Calculated properties

1. PbTl<sub>2</sub>I<sub>3</sub>Cl in Cm: hybrid DFT (HSE06) computed band gap 3.03 eV
2. Cd<sub>2</sub>CuRb<sub>3</sub>F<sub>9</sub> in C2/m: hybrid DFT (HSE06) computed band gap 4.04 eV
3. Ga<sub>2</sub>In<sub>2</sub>P<sub>3</sub>As in R3m: MS0 computed band gap 0.86 eV
4. tin(II) oxide (SnO) in Pmn2<sub>1</sub>: HSE06+D3(BJ) computed band gap 2.07 eV; vs lab value: SnO (P4/nmm): band gap = 0.7 eV (indirect, approximate)
5. FeNi6Pd in P-6m2: DFT (r2SCAN) computed band gap 0.00 eV
6. C<sub>7</sub>H<sub>8</sub>Cl<sub>3</sub>N<sub>4</sub>ORe in P-1: hybrid DFT (HSE06) computed band gap 2.54 eV
7. Mn2FeCoC4 in I-4: DFT (r2SCAN) computed band gap 0.00 eV
8. sodium orthotantalate (Na<sub>3</sub>TaO<sub>4</sub>) in C2/m: B1WC computed band gap 3.81 eV
9. K2ZnS2 in Ibam: r2SCAN+rVV10 computed band gap 3.30 eV; vs lab value: optical gap = 3.9 eV (powder, diffuse reflectance)
10. Ra<sub>2</sub>CsI<sub>5</sub> in Immm: hybrid DFT (HSE06) computed band gap 4.07 eV
11. GaYBa<sub>2</sub>Te<sub>5</sub> in Cmc2<sub>1</sub>, using the r2SCAN-rVV10 relaxed structure: r2SCANh computed band gap 1.17 eV; vs lab value: band gap = 1.08 eV (powder, diffuse reflectance)
12. WZrS<sub>3</sub>Se in Pm, +3% uniaxial strain parallel to [001]: GFN1-xTB (tight binding) (remark: doubtful: it relaxed to a cell whose proportions differ from the given one's by over 8%) computed band gap 0.00 eV